Calculated properties

CaMnTe2 (P-4m2) by r²SCAN => bulk modulus 33 GPa
Ta3Al2C (P4132) by r²SCAN => bulk modulus 219 GPa
Sr2PtSn6 (P-3m1) by r²SCAN => bulk modulus 52 GPa
C26H29HgNO3 (P1) by r2SCAN+rVV10 => bulk modulus 11 GPa
MoFeSi (Pnma) by r²SCAN => bulk modulus 207 GPa
rock-salt NaI by PBE0 => bulk modulus 16 GPa [observed: bulk modulus 15.1 GPa (piston volume)]
Li11Ti24N36 (Cmm2) by r²SCAN => bulk modulus 206 GPa
Ba(VO)2(HSeO3)2(SeO3)2 (P21/c) by r2SCAN+U => bulk modulus 45 GPa
Sr2MnO4 (P21/c) by r2SCAN+U => bulk modulus 81 GPa [observed: Sr2MnO4 (layered perovskite, I4/mmm): bulk modulus 129 GPa (quoted from earlier high-pressure experiment)]
ordered Ba0.75Ca0.25Te (P4/mmm) by PET-OMat-S (machine-learned potential) => bulk modulus 30 GPa
Zr3BiTe (P21/m) by r2SCAN+rVV10 => bulk modulus 78 GPa
AgCd2GaSe2S2 (Fmm2) by LDA => bulk modulus 65 GPa